Simulation summary

Q: What does HSE06 give for barium zinc diphosphate (BaZnP2O7) (P-1)?
A: The computed band gap is 6.45 eV.

Q: What does HISS+SOC give for Ga3AsSb2 (P3m1) (under 6 GPa) (remark: doubtful)?
A: The computed band gap is 0.36 eV.

Q: What does DSH give for 2H β-gallium monoselenide?
A: The computed band gap is 2.13 eV.
In the lab, it shows a band gap of 2.0 eV.

Task: estimate the GW (G0W0 from r2SCAN) result for mullite-type Al4Bi2O9.
Answer: computed band gap 4.87 eV

Q: What does HSE06 give for CrInMnSe3 (Cmcm)?
A: The computed band gap is 0.00 eV.

Q: What does HSE06 give for TlSe-type thallium indium sulfide?
A: The computed band gap is 1.49 eV.
When TlInS2 (C2/c) is measured, the band gap is 2.2 eV (indirect).

Task: estimate the r2SCAN result for tetragonal platinous oxide.
Answer: computed band gap 0.00 eV
Experimentally, PtO (phase not stated) has a band gap of 1.3 eV (anodic passive film on the metal).

Task: estimate the r2SCAN result for V2Er (P6/mmm).
Answer: computed band gap 0.00 eV

Task: estimate the M11 result for AlKSTe (I212121) (fixed AgAlSTe cell).
Answer: computed band gap 7.59 eV

Task: estimate the HSE06 result for C6H8Cl2N2Pt (P2/c).
Answer: computed band gap 2.93 eV

Task: estimate the HSE06 result for CrNa3Cl6 (P-31c).
Answer: computed band gap 4.35 eV

Q: What does HSE06 give for OsTlBr6 (C2/c)?
A: The computed band gap is 1.11 eV.

Q: What does HSE06 give for RbNa2YCl6 (R3)?
A: The computed band gap is 6.74 eV.

Q: What does r2SCAN+rVV10 give for C17H11N3O3 (P21)?
A: The computed band gap is 1.76 eV.

Task: estimate the r2SCAN+rVV10 result for ZnCuKTe2 (I-4m2).
Answer: computed band gap 1.36 eV

Q: What does r2SCAN give for AgYTe2 (P-421m)?
A: The computed band gap is 1.12 eV.

Task: estimate the PBEsol+SOC result for CoRh3 (Pm-3m).
Answer: computed band gap 0.00 eV

Task: estimate the r2SCAN result for LiSi2P3 (Imm2) ([001]–[100] shear strain: +0.75%).
Answer: computed band gap 0.36 eV

Q: What does r2SCAN+rVV10 give for C10H18O6 (P21/c)?
A: The computed band gap is 6.16 eV.

Q: What does r2SCAN+D4 give for C4H4N8O2 (P21/c) (under 1.5 GPa)?
A: The computed band gap is 2.33 eV.

Q: What does HSE06 give for dicopper sulfate (Cu2SO4) (Fddd)?
A: The computed band gap is 3.07 eV.

Q: What does HSE06 give for CuLi3S2 (I-42d)?
A: The computed band gap is 3.38 eV.

Q: What does HSE06 give for Ag2BaSe2 (P-3m1) (fixed SrAg2Se2 cell)?
A: The computed band gap is 1.70 eV.

Task: estimate the HSE06 result for CoAgF6 (P-1).
Answer: computed band gap 1.92 eV

Q: What does HSE06 give for AgCo(SeO3)2 (Pna21)?
A: The computed band gap is 2.87 eV.

Q: What does TPSS give for CdP2 (I4122)?
A: The computed band gap is 0.73 eV.
Measurements on CdP2 (P43212) find a band gap of 2.02 eV (single crystal, 293 K).

Task: estimate the GW (G0W0 from HSE06) result for GaCdAgTe3 (Cm).
Answer: computed band gap 1.04 eV

Q: What does r2SCAN give for the (10-11) surface plane of Ga2Fe3 (R-3m) (13.5-Å-thick slab)?
A: The computed band gap is 0.00 eV.

Q: What does optB88-vdW give for the (010) surface plane of iridium monosilicide (IrSi) (P21/c) (20.5-Å-thick slab)?
A: The computed band gap is 0.00 eV.

Task: estimate the HSEsol result for La2Cu2GeZn (P-6m2).
Answer: computed band gap 0.00 eV

Q: What does HSE06 give for Ca7SeBr12 (R-3)?
A: The computed band gap is 5.36 eV.

Task: estimate the r2SCAN result for Sc2ZrRu (Immm).
Answer: computed band gap 0.00 eV